[r2SCAN+U+rVV10] Br6 Cu1 Os1 [C2/m]: mean Bader basin volume (Cu) = 12.7 Å³, mean Bader basin volume (Os) = 15.5 Å³, mean Bader basin volume (Br) = 31.2 Å³
[r2SCAN meta-GGA] Cu1 In5 Pd6 [Immm]: states at the Fermi level = 0.36 per eV per atom
[r2SCAN meta-GGA] As2 Ge1 Sn1 [I-42d], in the ZnGeAs2 lattice: lowest optical phonon at the zone centre (negative if imaginary) = -111.5 cm⁻¹
[the study of a defect (r2SCAN, against HSE06's band edges)] CuBe2GaTe4 [I-4], interstitial H: defect's formation energy in mid-gap, under the growth that favours it = 2.08 eV
[r2SCAN with spin–orbit coupling] Al2CO (aluminum monoxycarbide) [R-3m] (remark: The undoped crystal's own electrons and holes change the coefficient by 10 μV/K or more up to 10¹⁸ per cm³ at 900 K, and the second set's often at heavier doping and lower temperature too. Those values hang on the gap, and on giving electrons and holes the same relaxation time. r2SCAN usually makes a gap too narrow. HSE06 gives these bands a gap of 1.76 eV): undoped Seebeck coefficient (a, 900 K) = -101 μV/K, undoped Seebeck coefficient (c, 900 K) = -760 μV/K
[r2SCAN+rVV10] double-layer Nb3SBr7 (remark: this method failed a lab check: normal stiffness): normal stiffness = 54.1 GPa/nm
[r2SCAN meta-GGA] Al1 Pt7 [Fm-3m]: electron-phonon coupling constant λ = 0.536, electrons' mean free path at 300 K = 4.450 nm
[r2SCAN meta-GGA] Ir1 Nb1 Ni1 V1 [Pmmm]: width of hyperbolic range = 0.00 eV, mean interband ε2 from 800 to 2500 nm = 49
[DFT (PBEsol)] Cs2 F2 I4 Re1 [I4/mmm]: largest spin moment on one atom = 2.330 μB
[HSE06 hybrid DFT] calcite-type iron carbonate: theoretical band gap = 3.77 eV
[r2SCAN meta-GGA] (0 0 1) La1 N1 Pd1 Si1 surface [P4/nmm], N-terminated, with La beneath: surface energy = 1.24 J/m²
[HSE06 hybrid DFT] MgxCa1−xS (x = 0.492) [Fm-3m], randomly substituted solid solution: theoretical band gap = 3.83 eV
[r2SCAN meta-GGA] As1 K1 O6 Te1 [P312]: electrons per atom (filled shells, Te 5s) = 0.8, band centre from the valence band top (filled shells, Te 5s) = -9.17 eV, electrons per atom (filled shells, Te 5p) = 1.3, band centre from the valence band top (filled shells, Te 5p) = -4.73 eV, electrons per atom (filled shells, O 2p) = 5.0, band centre from the valence band top (filled shells, O 2p) = -1.87 eV
[optB88-vdW] Pd1 Sn1 Zr1 [F-43m], biaxially strained by +1% in the (111) plane: volume = 22.1 Å³ per atom [experimental value: unstrained Pd1 Sn1 Zr1 (F-43m): volume 21.05 Å³/atom (diffraction)]
[r2SCAN meta-GGA] Cu1 La2 Mg4 Ni1 [Amm2]: phonon energy below which half of the resistivity at 77 K lies = 9.2 meV
[r2SCAN meta-GGA] Y2ScZrO [P4/mmm]: absorption of a small sphere in water (400 to 700 nm) = 21 μm²/μm³, absorption of a small sphere in water (700 to 1350 nm) = 6.1 μm²/μm³
[r2SCAN meta-GGA] Al6 Mn1 [Cmcm], Ga_Mn center, 1 of 4 replaced: density of states within about 0.4 eV of the Fermi level = 0.385 states/eV per atom
[r2SCAN meta-GGA] Al2 Ca1 O6 Sn1 [R3]: mean electron mass = 0.41 electron masses
[r2SCAN with HSE06 band edges] Cu2 In2 S1 Se3 [C2], Mg_In center: transition level above valence band (0/-1) = 0.04 eV, transition level below conduction band (0/-1) = 0.84 eV
[GW (G0W0 from PBEsol)] BaP2O4H4 [Ccce], +1% uniaxial strain along [001]: theoretical smallest direct gap = 7.658 eV
[r2SCAN meta-GGA] V3 Zn2 [I4/mmm]: bulk modulus = 120 GPa
[rev-vdW-DF2] C6 Ge1 Si7 [R3m]: theoretical band gap = 0.00 eV
[r2SCAN meta-GGA] Ga2 Nb1 Ni3 [P4/mmm]: field gradient Vzz (Nb) = -0.55 ×10²¹ V/m², field gradient's asymmetry (Nb) = 0.00, quadrupole coupling size (Nb) = 4.22 MHz, highest NQR line (Nb) = 0.704 MHz, field gradient Vzz (Ga) = -0.47 ×10²¹ V/m², field gradient's asymmetry (Ga) = 0.00
[revPBE] α-aluminum oxyhydroxide: lattice constant a = 9.588 Å, lattice constant b = 2.891 Å, lattice constant c = 4.490 Å [experimental value: a = 9.421, b = 2.845, c = 4.401 Å (diffraction, on the paper's own axes)]
[r2SCAN meta-GGA] Cu1 Mg1 Rh2 Sc4 [R-3m]: shear modulus = 28.5 GPa, Young's modulus = 78.3 GPa, Poisson ratio = 0.37, density = 5.51 g/cm³, hydrostatic bulk modulus = 104 GPa, universal anisotropy index = 0.23
[r2SCAN meta-GGA] BaSn [Cmcm]: plasma energy = 1.6 eV, root mean square Fermi speed = 0.41 ×10⁶ m/s, states of both spins at Fermi level = 0.25 per eV per atom, electron phonon coupling lambda = 0.15, transport electron phonon coupling = 0.15, phonon energy below which half of the transport coupling lies = 9.6 meV
[r2SCAN meta-GGA] Pd1 Te1 Y4 [Pnma]: nearest neighbours (Y–Pd) = 2.88 Å, nearest neighbours (Y–Te) = 3.19 Å
[r2SCAN meta-GGA] As2 Ba1 Ru1 Ta1 [I-4m2]: absorption of a small sphere in water (400 to 700 nm) = 13 μm²/μm³, absorption of a small sphere in water (700 to 1350 nm) = 6.7 μm²/μm³
[HSEsol] Ge2 Ru3 Ta1 [P4/mmm], +1.6% [001] uniaxial strain (remark: doubtful): energy relative to the unstrained cell = 2.703 meV/atom
[BLYP] Cs3 F1 I2 [P-3m1]: energy of formation = -1.96 eV per atom
[r2SCAN+rVV10] Ni2 Rh1 Te3 [P21/m]: sizes of spin moments (with spin-orbit coupling, Rh) = 0.16 μB
[r2SCAN meta-GGA] Hf1 O3 Rb2 [Cmcm]: quadrupole coupling size (Hf) = 1101 MHz, highest NQR line (Hf) = 213 MHz